orthorhombic RaSrHf2O6 in #63 by r²SCAN => average volume per atom 14 A^3/atom
zincblende AlP, -1% isotropic strain within the (001) plane by HSE06 => theoretical energy gap 2.3 eV [measured: unstrained AlP (F-43m): band gap 2.45 eV (300 K, indirect absorption edge)]
tetragonal EuCoO2 in #123 by r²SCAN => E_f -2.1 eV per atom
orthorhombic YNbO4 in #63 by r2SCAN+U => average volume per atom 16 A^3/atom [measured: YNbO4 (C2/c): volume 12.22 Å³/atom (diffraction)]
trigonal Li2SiF6 in #149 by PBE => mass density 2.76 g/cm3, decomposition energy ΔE_d (compound minus competing phases) 22 meV per atom, crystal binding energy relative to isolated atoms 4.73 eV per atom [measured: Li2SiF6 (hexagonal, P321): density 2.8 g/cm³]
hexagonal LiTaO3 in #182 by PBEsol => G_Hill 118.8 GPa, isotropic Young's modulus in the Voigt–Reuss–Hill (VRH) scheme 295.4 GPa, Voigt-Reuss-Hill Poisson ratio ν_VRH 0.243, longitudinal sound velocity v_l (polycrystalline) 6.605 km/s, transverse elastic wave velocity in the polycrystal 3.848 km/s [measured: LiTaO3 (R3c): Young's modulus 200 GPa (approximate value), longitudinal speed of sound 6.19 km/s, transverse speed of sound 3.6 km/s; LiTaO3 (trigonal, R3c): shear modulus 92.02 GPa (298 K, Hill average of single-crystal elastic constants), Poisson's ratio 0.207 (298 K, Hill average of single-crystal elastic constants)]
orthorhombic Sc2O3 in #71 by PBE => theoretical min. direct gap 3.36 eV [measured: Sc2O3 (Ia-3): band gap 6.3 eV]
L10 PtZn(100) surface by PBE => work function φ 4.4 eV
zircon-type HfSiO4, at p = 12 GPa by PET-OMAD-S (machine-learned potential) (remark: without LO-TO splitting) => highest-frequency Γ mode without LO–TO splitting 1072 cm-1 [measured: HfSiO4 (I41/amd) at ambient pressure: highest zone-centre phonon 1022 cm⁻¹ (powder, Raman spectroscopy)]
cubic perovskite CsSrF3 by r²SCAN => ion-clamped dielectric constant 2.16, frequency of the softest optical mode at the Brillouin-zone center 41 cm-1, highest phonon frequency at Γ with the non-analytical term correction 416 cm-1
rhombohedral MnHfO3 in #161, double counting: following, kelvin: 600 by PBEsol+DMFT at 600 K => DMFT magnetic-ion character of the band-edge states (lesser of the two edge values, 0 if there is no gap or a broad band defines it) 7 %, mean persistent Mn moment (DMFT) 4.8 μ_B
tetragonal NaInI4 in #82 by r2SCAN+rVV10 => theoretical min. direct gap 2.93 eV
tetragonal PbTiO3, -1% isotropic strain within the (001) plane by r²SCAN => static k value 34 [measured: unstrained PbTiO3 (perovskite, P4mm): static permittivity 200 (approximate value)]
CaRu2Si2 in I4/mmm by r2SCAN+rVV10 => E_f -0.8 eV per atom
genthelvite (Zn4Be3Si3O12S) by r²SCAN => mass density 3.73 g/cm3, decomposition energy ΔE_d (compound minus competing phases) -27 meV per atom, crystal binding energy relative to isolated atoms 5.49 eV per atom [measured: density 3.64 g/cm³ (genthelvite, calculated from X-ray cell)]
tetragonal AlVAs2Br2 in #119, +2% isotropic strain within the (001) plane by r²SCAN (remark: doubtful) => density of electronic states g(E) within roughly 0.2 eV on either side of the Fermi level 1.046 states/eV per atom